Within PBE, chromium molybdenum chloride (CrMoCl6) (P-31m) is found to have a net magnetization of 0.00 μB/atom.
zirconium niobium boride (Zr2NbB6) (R-3m) was studied in PET-OMAD-S (machine-learned potential), where its bulk modulus B equals 223 GPa.
ordered Sc0.25Ga0.75N (Pm-3m) (gap: HSE06, wavelength: 589, thickness: 500) was studied in r2SCAN with independent particles and HSE06's gap, at long wavelengths, where its n(0) (IPA) equals 2.71 and its zero-frequency birefringence at the independent-particle level equals 0.000.
Within r²SCAN, ZnCN2 (I-4m2) (temperature: 300, carriers: electrons, doping: 19) is found to have a second-best-axis μn at room temperature computed with AMSET of 23 cm²/(V s), a relative contribution of polar optical phonons to electron scattering in the pure crystal at room temperature of 93 %, a μe (n = 10¹⁹ cm⁻³, 300 K, AMSET) of 25 cm²/(V s), an electrical conductivity at an electron concentration of 10¹⁹ cm⁻³ and 300 K (AMSET) of 40 S/cm, a maximum n-type thermoelectric figure of merit at room temperature for an assumed κL of 0.09 and an electron DP constant of 3.3 eV.
the Ba-Pd compound Ba3Pd8 (R3m) was studied in BEEF-vdW, where its computed electronic band gap equals 0.00 eV.
CsMo2I2Br5 (I4_1/amd) was studied in r2SCAN+U+rVV10, where its V/N equals 32.9 A^3/atom.
silver manganese fluoride (AgMnF3) (R-3) was studied in r2SCAN+U, where its ρ equals 4.97 g/cm^3.
ZnTe (F-43m) was studied in PBE+D3, where its computed electronic band gap equals 1.27 eV. In the lab, ZnTe (F-43m) shows a band gap of 2.3 eV (300 K).
Within PBEsol, SrAgP (P63/mmc) is found to have a modulus of rigidity (Hill average) of 39.85 GPa, a polycrystalline Young's modulus (Hill) of 98.87 GPa, an elastic tensor component C11 of 146.0 GPa, an elastic tensor component C12 of 49.64 GPa and an elastic tensor component C13 of 33.00 GPa.
chromium protactinium tungsten oxide (Cr2PaWO8) (P2) was studied in r²SCAN, where its E_form equals -2.71 eV/atom.
Within PBEsol, the Ti-Al compound TiAl (P-6m2) (1:1 superlattice) is found to have a N(E) within ~0.4 eV of EF of 1.077 states/eV per atom, a maximum atom-resolved spin moment of 0.054 Bohr magnetons, an orientationally averaged unscreened plasma frequency of 4.741 eV, a Drude ħω_p (ab-plane component) of 5.191 eV, a c-axis Drude plasma frequency of 3.677 eV and a direction-averaged ρλ of 7.856 10⁻¹⁶ Ω m².
Within r²SCAN, the Ca-Mn-Bi compound CaMnBi2 (P4/nmm) is found to have a V/N of 28.3 A^3/atom. Experimentally, it has a volume of 28.05 Å³/atom (diffraction).
Within r²SCAN, LiMgAgSn (F-43m) (remark: doubtful: it includes the strain energy of another functional's geometry) is found to have an E_form of -0.25 eV/atom.
B2 RuSi (-1.5% strain applied along the [110] axis) was studied in PBEsol, where its minimum optical phonon frequency ω_min at the Γ point (imaginary modes negative) equals 209.7 1/cm.
ordered In0.5Al0.5N (R3m) (biaxial ε∥ = -1%, (0001) plane) was studied in PBEsol, where its isotropic aggregate VS equals 3.670 km/s and its Debye characteristic temperature from elastic data equals 524.2 K.
Within r2SCAN+rVV10, bismuth indium telluride (BiInTe3) (R3m) is found to have a computed electronic band gap of 0.31 eV.